DFT results

1. monoclinic LaTaN$_3$ (C2/m): r2SCAN ΔE$_f$ -1.4 eV per atom
2. orthorhombic SrCu$_2$O$_3$ (Cmmm): BEEF-vdW ΔE$_f$ -1.4 eV per atom
3. orthorhombic Nd$_2$MgO$_4$ (Pnma): r2SCAN ΔE$_f$ -3.2 eV per atom
4. hexagonal KCrO$_2$ (P6$_3$/mmc): r2SCAN+U ΔE$_f$ -2.1 eV per atom
5. tetragonal Pd$_9$CuSn$_2$ (P4/mmm): LDA (remark: doubtful: it includes the strain energy of another functional's geometry) ΔE$_f$ -0.3 eV per atom
6. orthorhombic Ir$_3$WO$_8$ (Immm): PBEsol ΔE$_f$ -1.2 eV per atom
7. hexagonal NiPt (P-6m2): r2SCAN ΔE$_f$ 0.0 eV per atom [experiment: NiPt (P4/mmm): formation enthalpy = -19 kJ/mol (298 K, calorimetry)]
8. (HCl)(HI) (Cm): r2SCAN+rVV10 ΔE$_f$ -0.3 eV per atom
9. orthorhombic YCr$_2$Fe$_{10}$ (Immm): r2SCAN ΔE$_f$ 0.1 eV per atom
10. triclinic RbSbClF$_3$ (P-1): r2SCAN ΔE$_f$ -2.4 eV per atom
11. tetragonal ScMg$_3$In$_4$ (I4/mmm): r2SCAN ΔE$_f$ -0.3 eV per atom
12. hexagonal U$_3$Ru$_4$Al$_{12}$ (P6$_3$/mmc): r2SCAN ΔE$_f$ -0.6 eV per atom